[r²SCAN with HSE06 band edges] CsBaB3O6 (space group P321), O vacancy, site 6g at 0.09 0.5 0.7 (remark: further charges may be stable): zero phonon line (hole capture at charge +1) = 2.85 eV, relaxation energy (hole capture at charge +1) = 2.25 eV, mean phonon energy (hole capture at charge +1) = 90 meV, classical barrier to nonradiative capture (hole capture at charge +1) = 0.04 eV
[r²SCAN+rVV10] cubic GaP(110) covered by cubic KBr(110): work of separation = 0.318 J/m², shortest distance across = 2.55 Å, interface dipole = -2.14 eV
[r²SCAN+rVV10 with HSE06 band edges] α-vanadium pentoxide (space group No. 59), S_O center, atomic position 4e: 0.25, 0.1, 0.49 (remark: further charges may be stable): transition level above valence band (+4/0) = 2.29 eV, transition level below conduction band (+4/0) = 0.97 eV
[DFT-r2SCAN] tetragonal intermetallic Sc₅Rh₄In (space group No. 123): width of hyperbolic range = 0.00 eV, mean interband ε2 from 800 to 2500 nm = 41
[DFT-PBEsol] β-indium monoselenide (space group P6_3/mmc, hexagonal), Re-for-Se substitution, dopant: Re, 25%: theoretical gap between filled and empty levels = 0.000 eV
[DFT-r2SCAN] orthorhombic intermetallic CrCoAl₁₂ (space group No. 38): net moment = 0.00 μB per atom
[HSE06+SOC] In2Se3 (space group P-3m1), electrons: highest power factor over relaxation time (300 K) = 7.2 ×10¹⁰ W/(m K² s), highest power factor over relaxation time (600 K) = 20 ×10¹⁰ W/(m K² s), highest power factor over relaxation time (900 K) = 35 ×10¹⁰ W/(m K² s)
[PBE0@PBE] HfS2, Se substituting for S in a sheet, 1 in 24: ionization potential = 7.26 eV
[DFT-r2SCAN] monoclinic sodium iron niobium selenide NaFeNbSe₃ (space group No. 11): electron mass (along b) = 0.25 m_e, electron mass (at 2° from the normal to the bc plane) = 3.9 m_e, electron mass (at 2° from c) = 14 m_e
[r²SCAN+rVV10] I-42d ZnSiAs2(110) on I4/mmm Ca4Sb2O(001): work of separation = 0.55 J/m², shortest distance across = 2.71 Å, interface dipole = 0.99 eV
[DFT-r2SCAN] tetragonal magnesium aluminum vanadium oxide Mg₃AlV₈O₁₆ (space group No. 115): bulk modulus = 185 GPa
[DFT-r2SCAN] monoclinic lanthanum iron germanide La₂FeGe₂ (space group No. 12): bulk modulus = 66 GPa
[r²SCAN+rVV10 shifted to the HSE06 gap] orthorhombic sodium silver cadmium chloride Na₂AgCdCl₅ (space group No. 36): refractive index at 589 nm (along a) = 1.76, refractive index at 589 nm (along b) = 1.81, refractive index at 589 nm (along c) = 1.78
[r²SCAN+rVV10] monoclinic BaBiO₃(101̄) covered by hexagonal TaB₂(101̄1) (remark: this method failed a lab check: work of separation): work of separation = 2.97 J/m²
[HSE06+SOC] tetragonal strontium tin phosphide SrSnP (space group No. 129), electron transport: Seebeck coefficient at 600 K (doping 1e+20 per cm³) = -4 μV/K, Seebeck coefficient at 600 K (doping 1e+21 per cm³) = -3 μV/K
[DFT-r2SCAN] Ni2In-type strontium fluoride (space group No. 194): energy above hull = 139 meV/atom, cohesive energy = 5.29 eV/atom, density = 4.97 g/cm³ [experiment: SrF2 (Fm-3m): cohesive energy 368.3 kcal/mol, density 4.24 g/cm³ (293 K)]
[r²SCAN+rVV10] trigonal nickel indium antimonide Ni₂InSb₃ (space group No. 143): volume = 22.8 Å³ per atom
[PBEsol+DMFT at 600 K with a fixed double counting, paramagnetic] hexagonal intermetallic WMn₂ (space group No. 194), double counting: fixed, bands: pbesol, kelvin: 600: paramagnet's gap by DMFT = 0.0 eV, mass enhancement by DMFT = 1.60, electronic heat capacity coefficient γ by DMFT, per formula unit = 13.5 mJ/(mol K²), paramagnet's largest lasting local moment along one axis by DMFT = 0.70 μB, largest instantaneous local moment along one axis by DMFT = 2.16 μB
[DFT-r2SCAN] Nb2Mn3Co (space group R-3m): energy of formation = -0.05 eV per atom
[DFT-r2SCAN] orthorhombic intermetallic LaY₂Sn₇ (space group No. 65): resistivity times mean free path along worst axis = 32.3 ×10⁻¹⁶ Ω m²
[DFT-r2SCAN] monoclinic LaAsO₃ (space group No. 14), at a temperature of 600 K: lattice thermal conductivity (a) = 1.4 W/(m K), lattice thermal conductivity (b) = 2.1 W/(m K), lattice thermal conductivity (c) = 2.3 W/(m K)
[DFT-r2SCAN] NbSi7O16 (space group P1): density = 2.37 g/cm³, energy above competing phases = 83 meV/atom, cohesive energy = 6.43 eV/atom
[r²SCAN+rVV10 with HSE06 band edges] fcc Pt(111) deposited on tetragonal CaO₂(001) (remark: this method failed a lab check: a barrier's change between two metals on one substrate): electron barrier = 3.34 eV, hole barrier = 1.77 eV
[DFT (LDA)] 1T-TiSe2 (space group P-3m1), +1.2% uniaxial strain along [11-20]: volume = 19.9 Å³ per atom [experiment: unstrained TiSe2 (P-3m1): volume 21.60 Å³/atom (diffraction)]
[DFT-r2SCAN] triclinic magnesium cadmium sulfide MgCdS₂ (space group No. 1): gap slope with pressure = 54.4 meV/GPa, theoretical gap slope with log volume = -3.11 eV, theoretical least direct gap slope with log volume = -3.11 eV, hydrostatic bulk modulus = 57.1 GPa
[DFT-r2SCAN] Lu2(CN2)3 (space group R32): energy above hull = 47 meV/atom, cohesive energy = 6.35 eV/atom, density = 4.68 g/cm³
[DFT-r2SCAN] monoclinic B₈O (space group No. 6): nearest neighbours (B–O) = 1.45 Å, nearest neighbours (B–B) = 1.68 Å
[DFT-r2SCAN] monoclinic yttrium nickel arsenide Y₃Ni₇As₄ (space group No. 12): plasma frequency = 2.47 eV, rms Fermi velocity = 2.40 ×10⁵ m/s, resistivity times mean free path = 21.5 ×10⁻¹⁶ Ω m², lowest plasma frequency = 2.10 eV, highest plasma frequency = 3.00 eV, resistivity times mean free path along best axis = 14.7 ×10⁻¹⁶ Ω m²
[DFT-r2SCAN] Cs2Zr(IO3)6 (space group R-3), at 300 K: frequency below which heat is carried in 100 nm grains (50%) = 35 cm-1, frequency below which heat is carried in 100 nm grains (90%) = 228 cm-1
[DFT-r2SCAN] tetragonal intermetallic MgIn₁₅Sn₄ (space group No. 123), recoil-free γ-ray resonance absorption by tin-119: mean isomer shift against CaSnO3 or SnO2 = 2.82 mm/s
[DFT-r2SCAN] tetragonal intermetallic CrPd₁₄Al (space group No. 123): volume = 14.8 Å³ per atom
[r²SCAN+rVV10] monoclinic scandium sulfide Sc₂S₉ (space group No. 15): density = 2.46 g/cm³, cohesive energy = 4.24 eV/atom